{"compound": "Cu3Si5P8", "space_group": "Pmm2", "method": "PBEsol, quasi-harmonic to first order, at constant pressure, with the electrons' part, if any", "heat capacity at constant pressure at 300 K by PBEsol [J/(mol K)]": 334}
{"compound": "NiV2S4", "space_group": "Fd-3m", "system": "double counting: fixed, kelvin: 600", "method": "PBEsol+DMFT at 600 K with a fixed double counting", "magnetic ions' share of the states at the poorer edge of the gap by DMFT, taken as 0 if there is no gap or a wide band sets it [%]": 0.0, "electronic heat capacity coefficient by DMFT [mJ/(mol K²)]": 25.2}
{"compound": "LiReO4", "space_group": "Cmcm", "system": "element: Li", "method": "a learned potential, harmonic, on a structure that the potential relaxed and DFT didn't", "ratio of the lowest phonon gap's upper edge to its lower (1 if there is no gap) by a learned potential": 1.06, "zero-point energy by a learned potential [meV per atom]": 72.7, "vibrational entropy at 298 K by a learned potential [J/(mol K)]": 133.2, "mean frequency of Li's vibrations by a learned potential [cm⁻¹]": 284, "root-mean-square displacement of Li along one axis at 298 K by a learned potential [Å]": 0.145}
{"compound": "NiRuAl2", "space_group": "Fm-3m", "method": "PET-OMAD-S (machine-learned potential)", "mean linear thermal expansion coefficient at 300 K [10⁻⁶/K]": 9.636, "mean Grüneisen parameter at 300 K": 1.802, "heat capacity at constant pressure at 300 K [J/(mol K)]": 89.28, "entropy at 298.15 K [J/(mol K)]": 95.12}
{"compound": "BaAlSiH", "space_group": "P3m1", "method": "PBEsol", "mean linear thermal expansion coefficient at 300 K [10⁻⁶/K]": 11.45, "mean Grüneisen parameter at 300 K": 1.145, "heat capacity at constant pressure at 300 K [J/(mol K)]": 74.36, "entropy at 298.15 K [J/(mol K)]": 94.84}
{"compound": "K3BaSbTe", "space_group": "P-6m2", "system": "element: Ba", "method": "r²SCAN, harmonic, at constant volume", "harmonic heat capacity at 298 K by r2SCAN [J/(mol K)]": 147.6}
{"compound": "Ga2Al4O9", "space_group": "P-3c1", "method": "r²SCAN, harmonic", "ratio of the lowest phonon gap's upper edge to its lower (1 if there is no gap) by r2SCAN": 1, "zero-point energy by r2SCAN [meV per atom]": 85.9, "vibrational entropy at 298 K by r2SCAN [J/(mol K)]": 183}
{"compound": "Ca3Ag3TlP2", "space_group": "P-62m", "method": "PBEsol, quasi-harmonic to first order, at constant pressure", "heat capacity at constant pressure at 300 K by PBEsol [J/(mol K)]": 223.2}
{"compound": "wurtzite InN", "space_group": "P63mc", "system": "at 1.5 GPa", "method": "PET-OMAD-S (machine-learned potential)", "lowest optical phonon at the zone centre (negative if imaginary) [cm⁻¹]": 77.87, "mean linear thermal expansion coefficient at 300 K [10⁻⁶/K]": 4.960, "thermal expansion coefficient across the c axis at 300 K [10⁻⁶/K]": 4.315, "thermal expansion coefficient along the c axis at 300 K [10⁻⁶/K]": 6.251, "mean Grüneisen parameter at 300 K": 0.970, "heat capacity at constant pressure at 300 K [J/(mol K)]": 39.30, "observed": "InN (P63mc) at ambient pressure: linear thermal expansion coefficient 3.8 10⁻⁶/K (in the basal plane, 295 K), linear thermal expansion coefficient 3 10⁻⁶/K (along c); InN (wurtzite, P63mc) at ambient pressure: linear thermal expansion coefficient 3.8 10⁻⁶/K (298 K), heat capacity 41.2 J/(mol K) (300 K)"}
{"compound": "CsCl-type ThTe", "method": "r²SCAN, harmonic", "ratio of the lowest phonon gap's upper edge to its lower (1 if there is no gap) by r2SCAN": 1, "zero-point energy by r2SCAN [meV per atom]": 18.3, "vibrational entropy at 298 K by r2SCAN [J/(mol K)]": 88.8}
{"compound": "BeZn2S3", "space_group": "P3m1", "method": "PBEsol", "heat capacity at constant pressure at 300 K [J/(mol K)]": 128.46, "entropy at 298.15 K [J/(mol K)]": 149.10, "long-wavelength refractive index (mean over directions)": 2.411, "birefringence (extraordinary less ordinary index)": 0.024}
{"compound": "K2PdC2", "space_group": "P-3m1", "method": "PET-OMAD-S (machine-learned potential)", "entropy at 298.15 K [J/(mol K)]": 169.40}